Computed values

* triclinic Sn<sub>2</sub>TiTe<sub>3</sub>Se<sub>3</sub> (space group No. 1): HSE06 average DOS within approximately ±0.4 eV of the Fermi level 0.354 states/eV per atom
* orthorhombic RbKS (space group No. 62), Cl<sub>S</sub> center: HSE06 ε(0/+) − E<sub>v</sub> 3.33 eV, E<sub>c</sub> − ε(0/+) 0.07 eV
* zinc-blende AlP (space group No. 216), (111) biaxial strain, ε = +3%: WC energy relative to the unstrained structure 20.46 meV/atom, average in-plane stress (tensile positive) 5.102 GPa
* rhombohedral TiPtBi (space group No. 166): r²SCAN+rVV10 V<sub>zz</sub>(Ti) 3.64 ×10²¹ V/m², EFG asymmetry (Ti) 0.00, magnitude of the Ti quadrupole coupling constant 21.7 MHz, Ti NQR frequency ν<sub>NQR</sub> (highest line) 4.65 MHz, V<sub>zz</sub>(Bi) 12.1 ×10²¹ V/m², EFG asymmetry (Bi) 0.00
* MnPtGe (space group P-6m2): r²SCAN electronic density of states at the Fermi level N(E<sub>F</sub>) 0.35 per eV per atom
* monoclinic SrMg<sub>9</sub>Al<sub>3</sub> (space group No. 12): r²SCAN second-order elastic constant C<sub>46</sub> 0.3 GPa
* tetragonal Mg<sub>3</sub>Ag<sub>12</sub>Al (space group No. 123): r²SCAN spectral position of the reflectivity minimum 470 nm, dip reflectivity R<sub>dip</sub> 52 %
* rhombohedral ZnSnTe<sub>2</sub> (space group No. 166), superlattice period 1 + 1: SCAN (remark: doubtful: it includes the strain energy of another functional's geometry) E<sub>f</sub> -0.16 eV atom⁻¹
* tetragonal MgZr<sub>4</sub>Rh (space group No. 123): r²SCAN intraband plasma frequency Ω<sub>p</sub> 3.5 eV, square root of the mean-square Fermi velocity 0.39 ×10⁶ m/s, total density of states at E<sub>F</sub> (spin up + spin down) 0.67 per eV per atom, electron-phonon coupling parameter λ<sub>ep</sub> 0.45, transport e-ph coupling strength (λ<sub>tr</sub>) 0.46, phonon energy at which the cumulative transport electron-phonon coupling reaches half its total 12 meV
* NdFe3(BO3)4 (neodymium iron borate) (space group #155), (01-12) face, a half layer of O termination above FeB, a half layer of O and O, from the bulk band edges: HSE06 (remark: 4f levels left out) valence band maximum below the vacuum level 7.47 eV
* tetragonal zinc germanium phosphide (110) grown on cubic copper(I) chloride (110): HSE06 (remark: this method missed its lab check) valence band step from CuCl to ZnGeP<sub>2</sub> 0.07 eV, conduction band step from CuCl to ZnGeP<sub>2</sub> -0.42 eV
* cubic SbRh<sub>3</sub> (space group No. 221), +2.4% (001) biaxial strain, out-of-plane dimension fixed: WC+SOC computed band-gap energy 0.00 eV
* hexagonal BeW<sub>3</sub>O<sub>7</sub> (space group No. 173): r²SCANh E<sub>f</sub> -2.17 eV atom⁻¹
* monoclinic MgAu<sub>2</sub>Zn<sub>2</sub>Ga<sub>2</sub> (space group No. 12): r²SCAN electronic density of states N(E<sub>F</sub>) with SO coupling 0.21 per eV per atom
* monoclinic MnSe<sub>2</sub>O<sub>5</sub> (110) surface (space group No. 15), top layer Se, then O: r²SCAN+U surface energy per unit area 0.29 J m⁻²
* NdNi2Sb2(103) surface (space group #139), non-spin-polarized: r²SCAN surface energy per unit area 0.51 J m⁻²
* orthorhombic TmPdAs (space group No. 62), holes in the valence band: r²SCAN + SOC (remark: The undoped crystal's own electrons and holes change the coefficient by 10 μV/K or more up to 10¹⁹ per cm³ at 300 K, up to 10²⁰ at 600 K and up to 10²⁰ at 900 K, and the second set's often at heavier doping and lower temperature too. Those values, of which some even have their sign reversed, hang on the gap, and on giving electrons and holes the same relaxation time. r2SCAN usually makes a gap too narrow. In the DFT code and without spin-orbit coupling, HSE06 gives these bands no gap) absolute Seebeck coefficient S(T = 600 K) at doping level N = 1e+18 cm⁻³ -7 μV/K, absolute Seebeck coefficient S(T = 600 K) at doping level N = 1e+19 cm⁻³ 12 μV/K, absolute Seebeck coefficient S(T = 600 K) at doping level N = 1e+20 cm⁻³ 73 μV/K
* CaCu5-type YNi<sub>5</sub>: r²SCAN width of the energy range where the principal components of Re ε differ in sign 0.00 eV, average interband contribution to Im(ε) in the 800–2500 nm range 45
* amorphous Ta<sub>0.2857</sub>O<sub>0.7143</sub>, Al<sub>Ta</sub> center, mean across sites: HSE06 (remark: this method failed its lab check; a learned potential made the glass) ε(-/0) − E<sub>v</sub> 2.16 eV, E<sub>c</sub> − ε(-/0) 2.72 eV, ε(2-/-) − E<sub>v</sub> 1.24 eV, E<sub>c</sub> − ε(2-/-) 3.64 eV, ε(2-/0) − E<sub>v</sub> 1.70 eV, E<sub>c</sub> − ε(2-/0) 3.18 eV
* monoclinic C<sub>8</sub>H<sub>5</sub>CuN<sub>2</sub>O<sub>2</sub> (space group No. 14): r²SCAN+rVV10 energy cost of exfoliation per unit area (ΔE<sub>exf</sub>) 16.0 meV/Å^2, E<sub>exf</sub> per atom 22 meV/atom, monolayer ionization potential 3.54 eV, electron affinity of the monolayer 2.62 eV, out-of-plane distance between a layer's outermost nuclei 6.80 Å
* Hf3TaC4 (space group P4/mmm), (110) surface: r²SCAN (remark: on (110), O next to Hf, H to C and Hf) E<sub>a</sub>(H<sub>2</sub>O* dissociation, r2SCAN) 0.27 eV, r2SCAN saddle-point energy for H<sub>2</sub>O dissociation -0.489 eV
* Sr4Ta2O9 (space group P63/m): r²SCANh+SOC computed band-gap energy 5.74 eV [measured: Sr4Ta2O9 (cubic): band gap = 4.81 eV (powder)]
* cubic Mg<sub>4</sub>Ir<sub>7</sub>As<sub>6</sub> (space group No. 229): r²SCAN average phonon frequency of the Mg atoms 209 cm-1, average phonon frequency of the Ir atoms 112 cm-1, average phonon frequency of the As atoms 203 cm-1
* La4O4Se3 (space group Amm2): HSE06 computed direct band gap 2.27 eV, computed energy gap including spin-orbit interaction 2.22 eV [measured: band gap = 1.9 eV (powder, diffuse reflectance), band gap = 1.89 eV (diffuse reflectance)]